At the r2SCAN+rVV10 level, NbTi₄Mo (No. 156) shows a mean atomic volume of 16.6 Å3/atom.
Experiment gives KEuPSe4 (P21/m) a volume of 29.30 Å³/atom (173 K, diffraction). According to HSEsol, KEuPSe4 (P21/m) has a mean atomic volume of 29.2 Å3/atom.
At the MACE-MPA-0 (machine-learned potential) level, Ir₂AgPt₃Ni₂Al₈ (No. 38) shows a mean atomic volume of 14.0 Å3/atom.
As measured, Y2Ti2O7 (Fd-3m) has a volume of 11.70 Å³/atom (293 K, diffraction). At the DFT-PBEsol level, Y₂Ti₂O₇ (No. 12) shows a mean atomic volume of 14.5 Å3/atom.